{"formula": "KAlSiS4", "sg": "I-4", "xc": "hybrid DFT (HSE06)", "calculated minimum direct band gap [eV]": 5.10, "calculated fundamental gap including spin–orbit effects [eV]": 4.99}
{"formula": "γ-uranium trioxide", "sg": "I4_1/amd", "xc": "hybrid DFT (HSE06)", "calculated minimum direct band gap [eV]": 3.85, "calculated fundamental gap including spin–orbit effects [eV]": 3.42, "calculated SOC-corrected minimum direct gap [eV]": 3.47, "lab value": "UO3 (P21): band gap 2.17 eV (experimental value quoted from Idriss); UO3 (phase not stated): band gap 2.3 eV"}
{"formula": "NaLi3Hg2O4", "sg": "Pm", "xc": "hybrid DFT (HSE06)", "calculated minimum direct band gap [eV]": 3.50}
{"formula": "C6H12K2MnN8O16", "sg": "P-1", "xc": "hybrid DFT (HSE06)", "calculated minimum direct band gap [eV]": 2.40}
{"formula": "PbMg4O5", "sg": "I4/m", "xc": "hybrid DFT (HSE06)", "calculated minimum direct band gap [eV]": 2.87, "calculated fundamental gap including spin–orbit effects [eV]": 2.34, "crystal density [g/cm^3]": 5.64, "decomposition energy (negative if stable) [meV/atom]": 304}